Simulation summary

* NixMg1−xPdF6 (x = 0.5) (R-3), random alloy: r2SCAN+U alloy mixing energy E_mix 0.3 meV/atom, alloy interaction parameter 0.011 eV per shared site, net spin moment ms 0.13 Bohr magnetons per atom, density 4.59 g cm⁻³, (V − V_Vegard)/V_Vegard -0.1 %
* actinium nickel iron oxide (Ac4Ni3FeO12) (P-1): r2SCAN+U Fe magnetic moment 3.64 Bohr magnetons
* hafnium tin sulfide (Hf5Sn3S) (P63/mcm): r2SCAN mean imaginary dielectric constant ε₂ due to interband transitions at wavelengths of 800 to 2500 nm 33
* monoclinic AlNbO4 (C2/m), Mg on Al's site: HSE06 (remark: further charges may be stable) (0/-) CTL above the VBM 1.21 eV, (0/-) CTL below the CBM 3.46 eV
* tetragonal cadmium tin phosphide (110) deposited on tetragonal silver indium sulfide (110): r2SCAN+rVV10 (remark: not checked against measurements) VBO (CdSnP2 − AgInS2) 0.31 eV, CBO (CdSnP2 − AgInS2) 0.35 eV
* orthorhombic stannous selenide (Pnma), temperature: 300 K: r2SCAN+rVV10 cubic-to-harmonic force ratio in percent at classical thermal displacements 22, four-phonon percentage of the total scattering rate of heat-carrying phonons 15, off-diagonal contribution to lattice thermal conductivity in percent 4
* calcium on 6H-SiC (0001): r2SCAN interface energy 0.94 J m-2
* ScGa2N3 (Imm2): PBEsol ΔEf -0.90 eV per atom
* TlBa2SbO6 (I4/m), under 12 GPa: HSE12s+SOC cell volume per atom 13.5 Å3/atom
* magnesium nickel oxide (MgNiO3) (Pnma): r2SCAN+U (remark: has imaginary modes; without LO-TO splitting) highest Γ-point phonon frequency 676 cm⁻¹
* lanthanum magnesium gallium silicide (LaMg2GaSi) (I4mm): r2SCAN La magnetic moment 0.08 Bohr magnetons
* Ga2ZnIr2OsGe2 (Pnn2): r2SCAN density 12.72 g cm⁻³, cohesive energy Ec 4.94 eV per atom
* scandium cobalt aluminum germanide (Sc2CoAl4Ge2) (I4/mmm): r2SCAN bulk modulus B0 105 GPa
* CuGa2Si2 (P-3m1): r2SCAN formation energy ΔEcp relative to the most competing phases 29 meV/atom, density of states at the Fermi level 0.19 per eV per atom
* Ge2Sb2S5 (P-3m1), holes: HSE06 with spin–orbit coupling thermoelectric power at 300 K and a carrier density of 1e+19 cm⁻³ 53 uV/K, thermoelectric power at 300 K and a carrier density of 1e+20 cm⁻³ 108 uV/K
* C14H16O4S (P-1): r2SCAN+rVV10 calculated minimum vertical gap between the valence and conduction bands 3.54 eV
* zirconium vanadium gallium nitride (ZrV2GaN) (Cmcm): optPBE-vdW DOS near EF (about ±0.4 eV) 0.806 states/eV per atom, E_mix (ref. Zr3GaN and V3GaN, both Cmcm) 84.01 meV/atom
* rubidium tin chloride (Rb3SnCl6) (P21/c): r2SCAN+rVV10 Sn spin moment magnitude (with SOC) 0.26 Bohr magnetons
* Ca2LaNbO6 (I4/m): r2SCAN+D3(BJ)-ATM (remark: doubtful) hole effective mass mh* harmonically averaged over directions 1.586 m_e
* lithium metatantalate (P213): HSE06 calculated minimum vertical gap between the valence and conduction bands 5.31 eV, calculated energy gap including spin-orbit interaction 5.10 eV, calculated Eg^dir (with SOC) 5.22 eV [measured: LiTaO3 (R3c): smallest direct gap 4.9 eV (298 K), optical gap 4.64 eV (single crystal, optical absorption)]
* C18H16N4Pt (C2/c): r2SCAN+rVV10 calculated Eg^dir (with SOC) 3.06 eV
* ZrTiIr2 intermetallic (Cmcm): r2SCAN total DOS at the Fermi energy calculated with SOC 0.34 per eV per atom, cohesive energy including spin-orbit coupling 6.75 eV per atom
* magnesium chromium fluoride (MgCrF6) (R-3): r2SCAN+U per cent change in a-axis length for a unit-cell volume change of 1 per cent 0.51, Δc/c (%) per 1% ΔV/V -0.01
* YNiRu2C (P4/mmm): r2SCAN (remark: metallic, and in good metals electrons carry most of the heat) bulk-to-shear modulus ratio 2.09, longitudinal sound velocity 6.21 km/s, vt 3.36 km/s, vm 3.75 km/s, Debye temperature 468 K, minimum lattice thermal conductivity 1.3 W m-1 K-1
* calcium bismuth antimonide (Ca2BiSb) (R3m), (11-20) surface, 4.9 Å thick film: r2SCAN surface formation energy 0.66 J m-2
* Ni4Cu3In (Pmma): r2SCAN resistivity–mean free path product along the worst axis 14.4 ×10⁻¹⁶ Ω m², transport spin polarization 16 %
* Na2CsBN2 (I4/mmm): r2SCAN (remark: doubtful) CBM effective mass 0.58 m_e
* GaZr4C2P (P-6m2): r2SCAN interband imaginary permittivity ε″ at 3 eV 14, interband imaginary permittivity ε″ at 5 eV 9.3
* CsAgBrF (P63mc): r2SCAN+rVV10 ab-plane effective electron mass 0.31 m_e, electron effective mass me* along the c direction 0.67 m_e
* antifluorite dipotassium telluride: r2SCAN+rVV10 average Bader charge of K 0.77 e, average Bader charge of Te -1.55 e
* yttrium scandium oxide (YScO2) (R-3m), neutral O_i, 28-atom simulation cell: MS-B86bl calculated E_gap (HOMO-LUMO) 0.000 eV
* TiP2O6F2 (P-3), Si_P, 1 of 6 replaced: r2SCAN+D3(BJ) energy of substitution 1.09 eV